| formula | symmetry | system | theory | remark | result | measured |
|---|---|---|---|---|---|---|
| Ge8 Rh1 Sc4 | Pmm2 | - | r²SCAN | - | resistivity–mean free path product along the worst axis 49.0 ×10⁻¹⁶ Ω m² | - |
| Ni2 Y1 | P6/mmm | - | r²SCAN | - | ΔH$_{f}$ -0.34 eV/atom | - |
| Ta2Co3P | P63/mmc | - | r²SCAN | - | total DOS at the Fermi energy calculated with SOC 0.70 per eV per atom; cohesive energy per atom with spin-orbit coupling (SOC) 5.80 eV/atom | - |
| Al4 Ba9 | I4/m | - | r²SCAN | - | d(log moment)/d(log volume) 4.92; B 16.2 GPa | - |
| Ga1 Ge1 Se1 | R-3m | - | HSE06 | - | HSE06 conduction-band complexity factor 0.9; HSE06 conduction-band effective mass in the light-mass direction 0.11 m₀; HSE06 electron effective mass along the heaviest direction 0.13 m₀; smallest HSE06-calculated vertical energy difference between the electron band and the next band near the CB edge 1.02 eV; assured N$_{v}$*K* for electrons (HSE06) 0.9; assured electron density-of-states effective mass (HSE06) 0.12 m₀ | - |
| C$_{19}$H$_{14}$F$_{3}$OP | P-1 | - | r2SCAN+rVV10 shifted to the HSE06 gap | - | long-wavelength index of refraction 1.77; ε$_{inf}$ 3.12; n at 589 nm 1.81; long-wavelength birefringence 0.100; birefringence at 589 nm 0.113; Abbe value 24 | - |
| WNi3In2 | P4/mmm | on the lattice of WNi3Mg2 | HSE06 | without LO-TO splitting | highest phonon wavenumber at q = 0 (without LO–TO splitting) 252 cm^-1 | - |
| pyrite-type CdSe$_{2}$ | - | temperature: 600, bands: hse06, carriers: electrons, doping: 19 | r2SCAN's bands fitted to HSE06's (with spin-orbit coupling) | - | E$_{g}$ used (HSE06+SOC) 1.47 eV | - |
| HgO | I4/mmm | - | r²SCAN | - | width of the hyperbolic frequency range 0.11 eV; average imaginary part of the interband relative permittivity (800–2500 nm) 0.46 | - |
| Zn2VO4 | Imma | - | r²SCAN | - | maximum local magnetic moment 0.77 μ_B; magnetization 0.00 T; energy advantage of parallel spin alignment over the best alternative arrangement -15 meV per magnetic atom | - |
| C21H14N2O | P21 | - | r2SCAN+rVV10 | - | ΔH$_{f}$ -0.05 eV/atom | - |
| P2 Sc1 Ti2 Zr1 | I4mm | - | r²SCAN | - | P 3p electron count per atom (filled states) 3.9; centre of gravity of the occupied P 3p states with respect to the Fermi energy -4.01 eV | - |
| Ba6 Cu1 Pt1 | R-3 | - | r²SCAN | - | d(log moment)/d(log volume) -0.15; B 12.4 GPa | - |
| As2 Cr1 Fe1 | Pnnm | - | r²SCAN | - | intraband plasma frequency 2.97 eV; r.m.s. Fermi speed 3.33 ×10⁵ m/s; electrical resistivity times electron MFP 22.5 ×10⁻¹⁶ Ω m²; minimum plasma energy ħω_p 2.50 eV; maximum Drude plasma frequency 3.19 eV; best-axis ρλ 20.1 ×10⁻¹⁶ Ω m² | - |
| amorphous La$_{31.6}$Al$_{5.1}$Hf$_{2.8}$O$_{60.6}$ | - | - | r2SCAN with HSE06's shift | a learned potential made the glass | computed optical band gap (Tauc) 5.138 eV; refractive index n at λ = 633 nm 2.047 | - |
| N1 Nb3 Pt1 | Cmcm | - | r²SCAN | - | N(E$_{F}$) 0.71 per eV per atom | - |
| Bi1 Sb1 Se1 Te2 | R-3m | nanosheet, 1 layer | rVV10 | doubtful | CBM depth below vacuum 4.63 eV | - |
| Ga1 Pd2 Si1 Sr1(100) slab | P4/nmm | 6.4 Å film | HSE03 | - | DOS near E$_{F}$ (about ±0.2 eV) 0.480 states/eV per atom | - |
| B2 Nb3 Sn2 Ti1 | P3m1 | - | PET-OMAD-S (machine-learned potential) | - | bulk modulus 135 GPa | - |
| Na4 O5 Tc1 | P-1 | - | r²SCAN | - | electron density-of-states effective mass 12 m₀; N$_{c}$ at 300 K 1.1e+21 cm^-3; energy difference from the first conduction band to the next with the same spin 0.00 eV; m$_{h}$* (DOS) 20 m₀; N$_{V}$ (300 K) 2.3e+21 cm^-3; separation of the two highest valence bands in the VBM spin channel 0.00 eV | - |
| Mo1 Se4 W1 | Cmm2 | p-type carriers | HSE06 with spin–orbit coupling | - | maximum power factor per unit relaxation time (PF/τ) at 300 K 9.7 ×10¹⁰ W/(m K² s); maximum power factor per unit relaxation time (PF/τ) at 600 K 25 ×10¹⁰ W/(m K² s); maximum power factor per unit relaxation time (PF/τ) at 900 K 39 ×10¹⁰ W/(m K² s) | - |
| CuInS2 | R3m | - | r²SCAN | - | modulus of rigidity (G) 22.9 GPa; Young's modulus 61.6 GPa; Poisson ratio (ν) 0.35; ρ 4.74 g cm⁻³; B 67.5 GPa; universal anisotropy 1.5 | CuInS2 (I-42d): bulk modulus = 75 GPa; CuInS2 (roquesite, chalcopyrite type, I-42d): density = 4.74 g/cm³ (from X-ray cell) |
| Pb/3C-SiC(110) Schottky contact | - | - | r²SCAN | - | specific interfacial energy 2.28 J m-2 | - |
| interface of β-AlGaO$_{3}$ with β-Al$_{1.5}$In$_{0.25}$Ga$_{0.25}$O$_{3}$, coherently strained to (−201)-oriented β-Ga$_{2}$O$_{3}$ | - | - | a dielectric-dependent hybrid with spin–orbit coupling | - | CBM of β-Al$_{1.5}$In$_{0.25}$Ga$_{0.25}$O$_{3}$ relative to β-AlGaO$_{3}$ 0.199 eV; computed E$_{g}$(β-AlGaO$_{3}$) 6.054 eV; computed E$_{g}$(β-Al$_{1.5}$In$_{0.25}$Ga$_{0.25}$O$_{3}$) 6.254 eV | - |